First-principles data

revTPSS run on C3Nb2Zr (P-3m1) finished: density = 7.41 g cm⁻³, density of states at the Fermi level = 0.30 per eV per atom
r²SCAN+rVV10 run on I-42d CuAlTe2(110) on Fd-3m La2Hf2O7(110) finished: work of separation = 0.65 J m-2, shortest interfacial contact distance = 1.73 Å, potential step due to the interface dipole = 1.25 eV
DFT-r2SCAN run on RuSc2Zn3 (P6_3/mmc) finished: g(E_F) = 0.69 per eV per atom
DFT-r2SCAN run on MgSnSr (Pnma) finished: density of states at the Fermi level with spin-orbit coupling = 0.03 per eV per atom
DFT-r2SCAN run on AlO8TlV2 (C2/m) finished: slope of E_g versus pressure = 38.9 meV/GPa, computed derivative of the band gap with respect to ln V = -3.38 eV, computed derivative of the smallest direct gap with respect to ln V = -2.60 eV, bulk modulus = 86.8 GPa
r²SCAN0 run on D019 YAl3 (P63/mmc) finished: formation energy from the elements = -0.50 eV atom⁻¹; vs experimental value: formation enthalpy = -186 kJ/mol (at 298 K, by high-temperature Calvet calorimetry)
HSEsol run on Ag7CuGa8Mg16Te32 (I-42m) finished: computed band gap E_g = 2.09 eV
DFT-r2SCAN run on Ge4LaY2 (Immm) finished: elastic tensor component C11 = 142 GPa, elastic tensor component C12 = 70.0 GPa, elastic tensor component C13 = 26.2 GPa, elastic tensor component C22 = 136 GPa, elastic tensor component C23 = 36.1 GPa, elastic tensor component C33 = 144 GPa